PdCuTlF5 (Imma) | r2SCAN | first-neighbor distance r(Cu–F) 1.90 Å | first-neighbor distance r(Pd–F) 1.98 Å | first-neighbor distance r(Tl–F) 2.77 Å
Ti2Co6B (Fm-3m) | PBEsol+DMFT | calculated band gap 0.0 eV
C6H16Cl2GeP2 (C2/c) | r2SCAN+rVV10 | average electron effective mass 1.60 m_0
RuFe3Sc4 (Im-3m) | PBEsol | mixing enthalpy with respect to Pm-3m ScFe and Pm-3m ScRu 2.214 meV/atom | Poisson's ratio (Voigt–Reuss–Hill average) 0.333 | polycrystalline longitudinal elastic wave velocity vl 5.318 km/s | vt (polycrystal) 2.663 km/s | θD^el 359.7 K
Hf2ZrIrAu2Ga3 (Amm2), 193Ir Mössbauer spectrum | r2SCAN | Ir isomer shift relative to Ir metal 0.99 mm/s
MnBaSi2S6 (C2/c), at 600 K | r2SCAN | cubic force at classical thermal amplitudes (% of harmonic) 25 | four-phonon scattering as a percentage of all scattering of heat-carrying phonons 18 | wave-like tunneling share of κL in percent 35
Na2BeGeP2 (P3m1) | HSE06 | formation energy -0.4 eV/atom
Lu3C2 (P-3m1), on the lattice of Sc3C2 | optB88-vdW | calculated band gap 0.0 eV
Ta2BaSe4 (Pbcm), temperature: 600, bands: hse06, carriers: holes, doping: 19 | phonons at Γ and the response to a field (r2SCAN) | static permittivity entered in the AMSET transport calculation 15.0 | effective polar-mode energy Epo 14 meV
AuSrBa2 (P4/mmm) | HSE06 | formation energy -0.3 eV/atom
SnSSe (R3m), neutral H_{i} center, 24-atom cell, from the pure elements | PBEsol | defect formation energy 0.2 eV
Al6Zn2Ca (P4/mmm) | r2SCAN | Ca 3d PDOS at EF (states/eV/Ca atom) 0.42 | Zn 3d PDOS at EF (states/eV/Zn atom) 0.010 | Al 3p PDOS at EF (states/eV/Al atom) 0.30
PtY4TeSe2 (P2/m) | r2SCAN+rVV10 | interband part of Im ε(ω) at a photon energy of 3 eV 4.9 | interband part of Im ε(ω) at a photon energy of 5 eV 8.8
Nd3CuGeSe7 (P63) | r2SCAN+rVV10 | main component Vzz of the EFG tensor at Cu 7.29 ×10²¹ V/m² | EFG asymmetry parameter η at the Cu site 0.00 | magnitude of the Cu quadrupole coupling constant 38.8 MHz | highest Cu NQR frequency 19.4 MHz | main component Vzz of the EFG tensor at Ge -1.89 ×10²¹ V/m² | EFG asymmetry parameter η at the Ge site 0.00
I4/mmm K2HgO2(001) on R-3m Sr3P2O8(0001) | r2SCAN+rVV10 | work of separation per unit area 0.668 J m⁻² | shortest film–substrate distance 2.48 Å | interface dipole potential -0.936 eV
Rh4FeCuSe8 (F-43m) | r2SCAN + spin-orbit coupling | m_orb(Fe) for M ∥ [1 −1 1] 0.085 μB | m_orb(Rh) for M ∥ [1 −1 1] 0.000 μB | m_orb(Fe) for M ∥ [110] 0.091 μB | m_orb(Rh) for M ∥ [110] 0.003 μB
Rh2PtCu3 (Amm2), +2.25% shear strain between [100] and [010] | r2SCAN | mean distance to the closest neighbouring atom 2.574 Å | shortest Pt–neighbor distance in the first coordination shell 2.630 Å | longest Pt bond length in the first coordination shell 2.710 Å
Rh2Ir (Pnma) | HSE06 | volume per atom 14 Å^3/atom
GaSrN (P4/nmm), -1% uniaxial strain along [100] | r2SCAN | lowest q = 0 optical phonon frequency ν_opt (minus sign if imaginary) 56.64 1/cm
BiSc2N (P4/nmm) | r2SCAN | DOS at EF with SOC 0.10 per eV per atom
In5Mg6 (Cmmm) | r2SCAN | elastic tensor component C11 62.7 GPa | elastic tensor component C12 25.9 GPa | elastic tensor component C13 34.0 GPa | elastic tensor component C22 66.3 GPa | elastic tensor component C23 34.7 GPa | elastic tensor component C33 61.5 GPa
Rb3CO3F (P63/m) | SevenNet-0 (machine-learned potential) | bulk elastic modulus 20 GPa
W4Nb4Ta (I4/mmm) | r2SCAN | R at λ = 450 nm 54 % | R at λ = 550 nm 56 % | R at λ = 633 nm 58 % | R at λ = 650 nm 58 %
MgHfNi2 (Fm-3m) | r2SCAN | formation energy -0.3 eV/atom
MnMg2I6 (C2/m) | PBEsol+DMFT | calculated band gap 3.6 eV
Ga3Co6Fe (P21/m) | r2SCAN | Co–Co nearest-neighbor distance 2.42 Å | first-neighbor distance r(Fe–Co) 2.42 Å | first-neighbor distance r(Co–Ga) 2.44 Å
Zn5S2Se3 (Imm2), +2.4% uniaxial strain along [010], other dimensions held | PBEsol | calculated minimum direct band gap 1.317 eV [observed: ZnS0.4Se0.6 (alloy, F-43m): band gap 2.83 eV (film, optical transmittance)]
Ba2TlNaBr6 (R3) | r2SCAN+rVV10 | average volume of sodium atoms by Bader partitioning 9.9 Å3 | average volume of thallium atoms by Bader partitioning 32.7 Å3 | average volume of barium atoms by Bader partitioning 29.1 Å3 | average volume of bromine atoms by Bader partitioning 45.3 Å3
Ne (Im-3m), +3% biaxial strain in the (001) plane | HSE06+D3 | calculated band gap 14.7 eV [observed: unstrained Ne (solid, Fm-3m): band gap 21.4 eV (single crystal)]
CrCa4N4 (Pnma) | r2SCAN + spin-orbit coupling | spin splitting of the valence band 0.00 meV | VB spin-splitting coefficient α 0.00 eV Å | SOC-induced conduction-band spin splitting 0.00 meV | conduction-band spin-splitting coefficient α 0.00 eV Å
CdCs3H5 (I4/mcm) | r2SCAN shifted to the HSE06 gap | real part of the refractive index at 589 nm with the electric field perpendicular to c 1.80 | nc(589 nm) 1.82
V2HfBaO8 (P-3m1) | r2SCAN | strongest IR peak position 746 1/cm | highest infrared intensity among the vibrational modes 9479 km/mol | total IR intensity 14740 km/mol | frequency of the highest polar LO mode 988 1/cm